With DFT-r2SCAN, we obtain for hafnium manganese boride (HfMn3B2) (P6/mmm, No. 191) an E_hull of 158 meV atom⁻¹, a cohesive energy of the solid of 5.12 eV atom⁻¹, a total DOS at the Fermi energy of 0.44 per eV per atom, a γ_band of 6.24 mJ/(mol K²), a mass per unit volume of 9.02 g/cc and a ΔE_f with SOC of -0.377 eV atom⁻¹. With DFT-r2SCAN, we obtain for strontium magnesium silicide (SrMg4Si3) (P4/mmm, No. 123) an E_hull of 0.0 meV atom⁻¹, a cohesive energy of the solid of 3.15 eV atom⁻¹, a total DOS at the Fermi energy of 0.11 per eV per atom, a γ_band of 2.08 mJ/(mol K²) and a mass per unit volume of 2.54 g/cc. With DFT-r2SCAN, we obtain for scandium rhodium gallium boride (Sc2Rh5GaB2) (P4/mbm, No. 127) an E_hull of 0.0 meV atom⁻¹, a cohesive energy of the solid of 6.01 eV atom⁻¹, a total DOS at the Fermi energy of 0.25 per eV per atom, a γ_band of 5.8 mJ/(mol K²) and a mass per unit volume of 8.81 g/cc. Calculations on chromium iridium boride (Cr3IrB3) (Cmcm, No. 63) with DFT-r2SCAN yield an E_hull of 99 meV atom⁻¹, a cohesive energy of the solid of 5.45 eV atom⁻¹, a total DOS at the Fermi energy of 0.35 per eV per atom, a γ_band of 5.74 mJ/(mol K²), a mass per unit volume of 9.16 g/cc and a ΔE_f with SOC of -0.287 eV atom⁻¹. Calculations on yttrium iron silicide (YFeSi2) (P2_1/m, No. 11) with DFT-r2SCAN yield an E_hull of 0.0 meV atom⁻¹, a cohesive energy of the solid of 5.16 eV atom⁻¹, a total DOS at the Fermi energy of 0.37 per eV per atom, a γ_band of 3.48 mJ/(mol K²) and a mass per unit volume of 5.15 g/cc. With DFT-r2SCAN, we obtain for Ni8Ga2Al intermetallic (Immm, No. 71) an E_hull of 106 meV atom⁻¹, a cohesive energy of the solid of 4.47 eV atom⁻¹, a total DOS at the Fermi energy of 0.77 per eV per atom, a γ_band of 20.0 mJ/(mol K²) and a mass per unit volume of 8.20 g/cc. Calculations on Nb12PdAl3 intermetallic (Pmmm, No. 47) with DFT-r2SCAN yield an E_hull of 30 meV atom⁻¹, a cohesive energy of the solid of 5.98 eV atom⁻¹, a total DOS at the Fermi energy of 1.21 per eV per atom, a γ_band of 45.6 mJ/(mol K²) and a mass per unit volume of 7.78 g/cc. In experiments on PtTe (R-3m), the Sommerfeld coefficient is 3 mJ/(mol K²) (from 0.63 to 2.3 K, from the heat capacity, on a single crystal). With DFT-r2SCAN, we obtain for platinum telluride (PtTe) (Cmcm, No. 63) an E_hull of 109 meV atom⁻¹, a cohesive energy of the solid of 4.25 eV atom⁻¹, a total DOS at the Fermi energy of 0.38 per eV per atom, a γ_band of 1.78 mJ/(mol K²), a mass per unit volume of 11.99 g/cc and a ΔE_f with SOC of -0.236 eV atom⁻¹. Calculations on HoNiAl4 intermetallic (Cmcm, No. 63) with DFT-r2SCAN yield an E_hull of 0.0 meV atom⁻¹, a total DOS at the Fermi energy of 0.32 per eV per atom, a γ_band of 4.50 mJ/(mol K²) and a mass per unit volume of 5.44 g/cc. With DFT-r2SCAN, we obtain for scandium zirconium selenide (ScZr2Se) (Cmcm, No. 63) an E_hull of 103 meV atom⁻¹, a cohesive energy of the solid of 5.30 eV atom⁻¹, a total DOS at the Fermi energy of 0.56 per eV per atom, a γ_band of 5.32 mJ/(mol K²) and a mass per unit volume of 6.04 g/cc. With DFT-r2SCAN, we obtain for Zr5Ge2Bi2 (Cmce, No. 64) an E_hull of 0.0 meV atom⁻¹, a cohesive energy of the solid of 5.25 eV atom⁻¹, a total DOS at the Fermi energy of 0.61 per eV per atom, a γ_band of 13.05 mJ/(mol K²), a mass per unit volume of 8.49 g/cc and a ΔE_f with SOC of -0.702 eV atom⁻¹. With DFT-r2SCAN, we obtain for Pd12AuIn3 intermetallic (P4/mmm, No. 123) an E_hull of 21 meV atom⁻¹, a cohesive energy of the solid of 4.12 eV atom⁻¹, a total DOS at the Fermi energy of 0.69 per eV per atom, a γ_band of 25.9 mJ/(mol K²), a mass per unit volume of 11.91 g/cc and a ΔE_f with SOC of -0.377 eV atom⁻¹. Calculations on cerium hafnium niobium nitride (Ce2HfNbN5) (Cmc2_1, No. 36) with DFT-r2SCAN yield an E_hull of 37 meV atom⁻¹, a cohesive energy of the solid of 6.60 eV atom⁻¹, a total DOS at the Fermi energy of 0.18 per eV per atom, a γ_band of 3.87 mJ/(mol K²), a mass per unit volume of 8.32 g/cc and a ΔE_f with SOC of -1.637 eV atom⁻¹. With DFT-r2SCAN, we obtain for TiCoAl2 intermetallic (P4/mmm, No. 123) an E_hull of 51 meV atom⁻¹, a cohesive energy of the solid of 4.62 eV atom⁻¹, a total DOS at the Fermi energy of 0.43 per eV per atom, a γ_band of 4.04 mJ/(mol K²) and a mass per unit volume of 4.84 g/cc. With DFT-r2SCAN, we obtain for Ni3PdAl4 (P4/mmm) an E_hull of 33 meV atom⁻¹, a cohesive energy of the solid of 4.76 eV atom⁻¹, a total DOS at the Fermi energy of 0.37 per eV per atom, a γ_band of 7.04 mJ/(mol K²) and a mass per unit volume of 6.54 g/cc. With DFT-r2SCAN, we obtain for La3Fe3Ga intermetallic (Cmcm, No. 63) an E_hull of 218 meV atom⁻¹, a cohesive energy of the solid of 4.09 eV atom⁻¹, a total DOS at the Fermi energy of 0.68 per eV per atom, a γ_band of 11.27 mJ/(mol K²) and a mass per unit volume of 6.74 g/cc.